DFT results

formula  space group  system  functional  remark  result  experiment
Ba₂Ge₂Si  C2/m  -  r2SCAN meta-GGA  -  mean Bader charge (Ba) 1.20 e; mean Bader charge (Ge) -0.96 e; mean Bader charge (Si) -0.48 e  -
L10 CoPt  P4/mmm  +4.5% biaxial strain in the (001) plane  OFR2  -  net moment 1.19 μB/atom  unstrained CoPt (P4/mmm): net moment 1.2 μB/atom
amorphous Mg₅₃Mo₂₆Ni₂₁  -  -  r2SCAN meta-GGA  a learned potential made the glass  density 4.794 g/cm³; mean coordination 12.243; mean bond length 2.892 Å; formation energy 0.154 eV/atom  -
VPd₂Au  P4/mmm  -  r2SCAN meta-GGA  -  net moment 0.00 μB/atom  -
CaCO3·6H2O  C2/c  -  r2SCAN+rVV10  -  electron mass (at 10° from c) 0.52 m_e; electron mass (along b) 0.56 m_e; electron mass (at 10° from the normal to the bc plane) 0.71 m_e  -
Ba2BN2F  Pnma  -  r2SCAN meta-GGA  -  distance to the next valence band 0.00 eV  -
V₃Te  Pm3̄n  (110) slab, outermost layer half a plane of Te, subsurface V  r2SCAN meta-GGA  -  outer atoms move out from slab middle (Te) 0.10 Å  -
SiGeS₄  I4₁/a  -  r2SCAN+D3(BJ)  -  computed smallest direct gap 1.748 eV  -